Calculations on V4AuGeN2 (P-6m2) with r2SCAN yield a mean Bader charge (V) of 1.32 e, a mean Bader charge (Au) of -0.94 e, a mean Bader charge (Ge) of -0.81 e and a mean Bader charge (N) of -1.76 e.
Calculations on C40 vanadium disilicide (No. 181) with r²SCAN+D4 yield a formation energy of -0.5 eV/atom. In experiments on it, the formation enthalpy is -112 kJ/mol (by high-temperature calorimetry).
With r2SCAN, we obtain for LaNi2Al5 (Immm) a plasma frequency of 4.84 eV, a rms Fermi velocity of 6.99 ×10⁵ m/s, a resistivity times mean free path of 15.5 ×10⁻¹⁶ Ω m², a lowest plasma frequency of 4.34 eV, a highest plasma frequency of 5.30 eV and a resistivity times mean free path along best axis of 12.7 ×10⁻¹⁶ Ω m².
Calculations on monazite-type europium phosphate with PBE+D3 yield an isotropic shear modulus of 52.8 GPa, an isotropic Young's modulus of 135 GPa, an isotropic Poisson's ratio of 0.281, an elastic constant C11 of 218 GPa, an elastic constant C12 of 55.4 GPa and an elastic constant C13 of 63.2 GPa. Experiment gives it a shear modulus of 62 GPa (polycrystal) and a Young's modulus of 162 GPa (polycrystal).
With r2SCAN, we obtain for Cr3Pt12In (P4/mmm) a states at Fermi level with spin-orbit coupling of 1.05 per eV per atom.
Calculations on Cs₃NaCuSiAs₃ (No. 174) with r²SCAN with independent particles and HSE06's gap, at long wavelengths yield a long-wave birefringence by independent particles of 0.662 and a long-wave refractive index by independent particles of 2.74.
With r2SCAN, we obtain for the (311) surface of Y₅ZrN₆ (No. 12) a work function of 1.9 eV.
Calculations on a TaN(101̄0) (P6̄m2)/MgF₂(100) junction with r²SCAN+rVV10 (remark: this method failed a lab check: work of separation) yield a work of separation of 0.39 J/m².
Calculations on RbNaZn₂P₂ (No. 164) with PBEsol yield a lowest optical phonon at the zone centre (negative if imaginary) of 61.50 cm⁻¹.
With r2SCAN, we obtain for the (100) surface of LiSCN (Pnma) (ending in S over C, from the bulk band edges) a surface electron affinity of 2.1 eV.
With r²SCAN with HSE06 band edges, we obtain for an antimony-site vacancy (V(Sb)) in IrSbP (No. 14) (at the allowed chemical potentials that minimize its formation energy) a formation energy with Fermi level at valence band top (charge +1) of 3.02 eV, a formation energy with Fermi level at valence band top (charge 0) of 3.26 eV, a formation energy with Fermi level at valence band top (charge -1) of 4.01 eV, a formation energy with Fermi level at valence band top (charge -2) of 5.00 eV and a formation energy with Fermi level at valence band top (charge -3) of 6.28 eV.
With r2SCAN, we obtain for ZnHfN2 (P3m1) an electronic permittivity of 7.47, an ionic permittivity of 26.4, a refractive index of 2.73, a birefringence of 0.248, a reflectance below the gap of 0.215 and an electronic polarisability of 7.86 Å³ per formula unit.
Calculations on AgSi2P3 (Cmc21) (gap: HSE06, wavelength: 365, period: 100, width: 30, height: 150) with r²SCAN with the gap of HSE06, with independent particles yield a film's refractive index n at 365 nm of 3.29 and a film's extinction coefficient k at 365 nm of 2.77.
Calculations on K3PS4 (I-43m) with PBEsol yield a lowest optical phonon at the zone centre (negative if imaginary) of 63.09 cm⁻¹, a mean electronic relative permittivity of 3.684, a long-wavelength refractive index (mean over directions) of 1.919 and a birefringence (extraordinary less ordinary index) of 0.000.
With PBEsol, we obtain for SrZn₂CdGa (No. 107) a formation energy of -0.3 eV/atom.
With r²SCAN with HSE06 band edges, we obtain for a zinc-site vacancy (V(Zn)) in zinc aluminum selenide (No. 82) a zero phonon line (electron capture at charge -1) of 1.81 eV, a relaxation energy (electron capture at charge -1) of 0.37 eV, a mean phonon energy (electron capture at charge -1) of 35 meV, a lower bound on the Huang Rhys factor (electron capture at charge -1) of 10.7, a classical barrier to nonradiative capture (electron capture at charge -1) of 1.40 eV and an emission peak if radiative (electron capture at charge -1) of 1.44 eV.
With r2SCAN, we obtain for ScAlWO₆ (No. 163) a distance to the next valence band of 0.00 eV.
With HSE06, we obtain for La₄Ga₂O₉ cuspidine a computed least direct gap of 5.33 eV and a computed band gap with spin-orbit coupling of 5.32 eV.
With PBEsol, we obtain for BaCuF₄ (No. 127) an elastic Debye temperature of 282.5 K.
With r2SCAN, we obtain for Ca on Hf's site next to In on Hf's site in monoclinic HfO2 (P21/c) (remark: the host may rearrange around Ca_Hf–In_Hf(0); the host may rearrange around Ca_Hf(0)) a binding energy (positive if they attract) (Ca_Hf(0) + In_Hf(0) → Ca_Hf–In_Hf(0)) of 0.73 eV.
With optB88-vdW, we obtain for In₂PbCl₂Br₂ (No. 12) a hole mass (harmonic mean over directions) of 0.686 m_e.
With r2SCAN, we obtain for TmNiSi₂ (No. 63) a states at the Fermi level of 0.32 per eV per atom.
Calculations on B₆C (No. 166) with r2SCAN (remark: without LO-TO splitting) yield a highest zone-center phonon frequency of 1212 cm-1.
With r²SCAN+U, we obtain for V4O3F9 (P1) an electron mass (at 30° from [01−1]) of 10 m_e and an electron mass (at 6° from a) of 23 m_e.
Calculations on C₂₈H₂₆N₂Te₂ (No. 2) with r²SCAN+rVV10 yield an electron density of states mass of 3.1 m_e, an effective density of conduction states at 300 K of 1.4e+20 per cm³, a distance to the next conduction band of 1.51 eV, a hole mass of 2.5 m_e, a hole density of states mass of 3.1 m_e and an effective density of valence states at 300 K of 1.3e+20 per cm³.
Calculations on SrNi₂(PO₄)₂ (No. 148) with r²SCAN+U yield an electrons per atom (filled shells, Ni 3d) of 8.2, a band centre from the valence band top (filled shells, Ni 3d) of -2.42 eV, an electrons per atom (filled shells, P 3p) of 1.1, a band centre from the valence band top (filled shells, P 3p) of -5.17 eV, an electrons per atom (filled shells, O 2p) of 5.1 and a band centre from the valence band top (filled shells, O 2p) of -2.97 eV.
Calculations on Ca₂ZnSbAs (No. 11) with HSE06 yield a computed band gap of 0.9 eV.
Calculations on CoC₄O₄·6H₂O (No. 14) with r²SCAN+U+rVV10 yield a net magnetic moment of 0.1 μB/atom.
With r²SCAN+U, we obtain for PbNiF₆ (No. 148) a mean Bader basin volume (Pb) of 12.9 Å³, a mean Bader basin volume (Ni) of 8.6 Å³ and a mean Bader basin volume (F) of 14.3 Å³.
Calculations on lead-tin yellow type I (No. 139) (P = 12 GPa) with HSE06 yield a lattice constant a of 3.961 Å, a lattice constant c of 12.51 Å, a density of 10.11 g/cm³, a mean distance to the nearest neighbour of 2.096 Å and a mean distance from the Sn site to its 6 nearest neighbours of 2.004 Å.
Calculations on Al₅InAs₆ (No. 162) (-2% [11̄00] uniaxial strain) with PBEsol (remark: without LO-TO splitting) yield a highest zone-center phonon frequency of 323 cm-1.
With r²SCAN+rVV10 and r²SCAN, we obtain for Ba₂CaAl₂P₄ (No. 12) a strongest infrared line of 319 cm-1, a strongest infrared line's intensity of 1104 km/mol, a total infrared intensity of 5287 km/mol and a highest polar longitudinal frequency of 470 cm-1.